Calculated properties

* CsSnBr3 (cesium tin bromide) (I4/mcm): DFT (r2SCAN) lowest zone-center optical phonon frequency (negative if imaginary) -43.21 1/cm
* CrSnF4 (C2/c): r2SCAN+U occupation n_3d per Cr atom 4.3, chromium 3d band centre (filled states only, valence band top at zero) -1.48 eV, occupation n_5s per Sn atom 1.7, tin 5s band centre (filled states only, valence band top at zero) -5.53 eV, occupation n_5p per Sn atom 0.9, tin 5p band centre (filled states only, valence band top at zero) -5.65 eV
* K2CoF4 (C2/m), Co 2p3/2 core level: r2SCAN+U EB measured from E_VBM 780.74 eV
* Ag3V4O12 (P2/c): DFT (r2SCAN) shear modulus 11 GPa, modulus of elasticity 30 GPa
* CIP (Pmmn): PET-OMat-S+D3(BJ) (machine-learned potential) bulk elastic modulus 7 GPa
* Ba2BiInSe5 (Cmc21): GW (G0W0 from r2SCAN) calculated minimum direct energy gap 2.37 eV, quasi-particle pole strength at the valence band top 0.77, quasiparticle renormalization factor Z at the CBM 0.79, calculated band gap with SOC 1.98 eV, calculated Eg^dir (with SOC) 2.23 eV; vs measured: band gap = 1.4 eV
* CoPt (Pmma): DFT (PBEsol) current-weighted average electron MFP ⟨ℓ⟩ at 300 K 28 nm, transport spin polarization P (majority minus minority) 71 %
* Cd4MnS4Se (100) surface (I-4), 9.2 Å film: hybrid DFT (HSE06) surface ionization potential (IP) 6.03 eV
* Mg2SnS4 (I-42m): hybrid DFT (HSE06) calculated Eg (direct) 3.678 eV; vs measured: Mg2SnS4 (orthorhombic, Pnma): band gap = 2.05 eV (approximate)
* Sc2GeTe (P63/mmc): DFT (r2SCAN) electric field gradient Vzz at Sc -0.20 ×10²¹ V/m², (Vxx − Vyy)/Vzz at the Sc site 0.00, Sc quadrupolar coupling constant CQ (absolute value) 1.06 MHz, highest Sc NQR frequency 0.227 MHz, electric field gradient Vzz at Ge 1.28 ×10²¹ V/m², (Vxx − Vyy)/Vzz at the Ge site 0.00
* Sc2Zr4N3S3 (C2/c): DFT (r2SCAN) Bader partial charge averaged over Sc sites 1.67 e, Bader partial charge averaged over Zr sites 1.74 e, Bader partial charge averaged over N sites -1.99 e, Bader partial charge averaged over S sites -1.44 e
* Li4AgBr5 (P3m1): r2SCAN+rVV10 shifted to the HSE06 gap ordinary-ray index of refraction at a wavelength of 589 nm 1.75, refractive index along the c axis at 589 nm 1.77
* Co3PtAl2 (Cm): PBEsol+DMFT long-time d-shell moment in the paramagnet (maximum over sites) 0.537 μ_B, highest instantaneous on-site magnetic moment of the d electrons 1.514 μ_B, ratio of the quasiparticle effective mass to the band mass 1.700
* ZrGe2N4 (Cc), In substituting for Zr, 16.7% In: DFT (PBEsol) calculated energy of the lowest unoccupied state relative to the highest occupied state 0.017 eV
* Cu2NiSn (Fm-3m): PBE+D3 formation enthalpy 0.02 eV per atom; vs measured: Cu2NiSn (alloy, Fm-3m): formation enthalpy = -56.39 kJ/mol (298 K, tin solution drop calorimetry)
* InAgSe2 (P-421m), on the lattice of YAgSe2: PET-OMat-S+D3(BJ) (machine-learned potential) G_Hill 13.03 GPa, isotropic Young's modulus in the Voigt–Reuss–Hill (VRH) scheme 36.07 GPa, elastic constant C11 67.49 GPa, elastic constant C12 46.02 GPa, elastic constant C13 42.86 GPa, elastic constant C33 66.77 GPa
* Ca2Cu3Ga5 (Ibam): DFT (r2SCAN) occupation n_3d per Cu atom 9.7, barycentre of the filled part of the Cu 3d band referenced to the Fermi energy -3.36 eV, occupation n_4s per Ga atom 1.3, barycentre of the filled part of the Ga 4s band referenced to the Fermi energy -6.34 eV, occupation n_4p per Ga atom 2.6, barycentre of the filled part of the Ga 4p band referenced to the Fermi energy -2.90 eV
* Cu2TeCl6 (R-3): HSE06+D3 calculated band gap Eg 2.87 eV
* PdAl (R-3): DFT (r2SCAN) shear modulus 71.7 GPa, modulus of elasticity 188 GPa, Poisson's ratio 0.31, density ρ 7.73 g cm⁻³, bulk modulus B 166 GPa, universal elastic anisotropy index 0.43; vs measured: density = 7.75 g/cm³ (rhombohedral, 298 K, X-ray density, X-ray diffraction)
* La3SnO6 (Cmc21): r2SCAN with spin–orbit coupling (remark: The undoped crystal's own electrons and holes change the coefficient by 10 μV/K or more up to 10²⁰ per cm³ at 300 K, up to 10²⁰ at 600 K and up to 10²¹ at 900 K, and the second set's often at heavier doping and lower temperature too. Those values, of which some even have their sign reversed, hang on the overlap, and on giving electrons and holes the same relaxation time. r2SCAN can close a real gap. HSE06 gives these bands no gap) undoped a-axis Seebeck coefficient at 300 K -2 uV/K, undoped a-axis Seebeck coefficient at 600 K -2 uV/K, undoped a-axis Seebeck coefficient at 900 K -3 uV/K, thermoelectric power of the undoped crystal parallel to the b axis at 300 K -1 uV/K, thermoelectric power of the undoped crystal parallel to the b axis at 600 K -1 uV/K, thermoelectric power of the undoped crystal parallel to the b axis at 900 K -2 uV/K
* MnPd6Cu3 (P21/m): DFT (r2SCAN) Mn 3d projected DOS at the Fermi level (states/eV per Mn atom) 0.14, Pd 4d projected DOS at the Fermi level (states/eV per Pd atom) 0.65, Cu 3d projected DOS at the Fermi level (states/eV per Cu atom) 0.24
* ZrSnSe4 (Pmn21): r2SCAN+rVV10 Zr 4d projected DOS at the Fermi level (states/eV per Zr atom) 0.099, Sn 5s projected DOS at the Fermi level (states/eV per Sn atom) 0.086, Sn 5p projected DOS at the Fermi level (states/eV per Sn atom) 0.007, Se 4p projected DOS at the Fermi level (states/eV per Se atom) 0.18
* CH3CeO7S (P43): r2SCAN+U single-crystal elastic constant C16 3.4 GPa
* ScP5 (P21/m): DFT (r2SCAN) vib. free energy (50 K) 53 meV/atom, vib. free energy (100 K) 52 meV/atom, vib. free energy (200 K) 42 meV/atom, vib. free energy (298 K) 23 meV/atom, vib. free energy (600 K) -73 meV/atom, vib. free energy (1000 K) -258 meV/atom
* FePd2Cu (I4/mmm), spins parallel: DFT (r2SCAN) largest on-site spin moment 3.443 μ_B
* WCu5Al4 (P4/mmm): DFT (PBEsol) lowest zone-center optical phonon frequency (negative if imaginary) 68.88 1/cm
* InGa2N3 (Cmc21): DFT (r2SCAN) powder SHG coefficient 1.66 pm/V, largest nonlinear optical coefficient d with fundamental and second harmonic polarised in the same direction 2.92 pm/V, nonlinear optical Miller delta δM 0.012 pm/V
* Fe2Mo (P63/mmc): hybrid DFT (HSE06) calculated band gap Eg 0.00 eV
* BaMnGe (P4/nmm): DFT (r2SCAN) mean on-site force constant Φii of Ba 61 N/m, mean on-site force constant Φii of Mn 78 N/m, mean on-site force constant Φii of Ge 87 N/m
* Fe3Pt4Zn (Pmmm): DFT (r2SCAN) Fe 3d projected DOS at the Fermi level (states/eV per Fe atom) 0.69, Pt 5d projected DOS at the Fermi level (states/eV per Pt atom) 0.25, Zn 3d projected DOS at the Fermi level (states/eV per Zn atom) 0.011
* TiMoB (Cmcm): DFT (r2SCAN) bulk elastic modulus 233 GPa
* Pt5Sn (C2/m), 119Sn Mössbauer spectrum: DFT (r2SCAN) δ(Sn) relative to CaSnO3 or SnO2 1.15 mm/s, tin quadrupole splitting Δ 0.30 mm/s, electric field gradient Vzz at Sn -3.39 ×10²¹ V/m², (Vxx − Vyy)/Vzz at the Sn site 0.70